Computed values

* CHfNTa (space group P4/mmm): DFT (PBEsol) volume per atom 11.2 Å3/atom
* CdSe (space group Fm-3m): DFT (PBEsol) volume per atom 22.4 Å3/atom; vs experiment: CdSe (P63mc): volume 28.05 Å³/atom (diffraction)